Computed values

tetragonal Ta2Se (P4/nmm), uniaxial [100] strain of +0.8% / HSE06+D3(BJ) / calculated E_g: 0.0 eV; vs lab value: unstrained Ta2Se (P4/nmm): band gap 0 eV (a metal, no gap)
rhombohedral InIrF6 (R-3) / DFT-HSE06 / calculated E_g: 3.6 eV
orthorhombic BaZnOSe (Cmcm) / DFT-HSE06 / calculated E_g: 3.0 eV
rhombohedral Na4HgP2 (R-3m) / GW (G0W0 from r2SCAN) / calculated E_g: 2.1 eV
RbScTe2 (P63/mmc), -0.8% biaxial strain in the (0001) plane / DD-PBE0 / calculated E_g: 1.6 eV
monoclinic Na5AuO4 (C2/m) / DFT-HSE06 / calculated E_g: 3.3 eV
tetragonal HgCdS2 (P-4m2) / DFT-HSE06 / calculated E_g: 1.2 eV
CsKSn2Bi2 (P3m1) / DFT-HSE06 / calculated E_g: 0.2 eV
K2NaFeCl6 (Fm-3m) / DFT-HSE06 / calculated E_g: 3.0 eV
orthorhombic CsRb2SeF (Pna21) / DFT-r2SCAN / calculated E_g: 2.5 eV
1T-PdTe2, uniaxial [0001] strain of -0.75% / DFT-PBEsol / calculated E_g: 0.0 eV; vs lab value: unstrained PdTe2 (C6, P-3m1): band gap 0 eV (a metal, no gap)
trigonal Ba3AmTa2O9 (P-3m1) / DFT-HSE06 / calculated E_g: 0.3 eV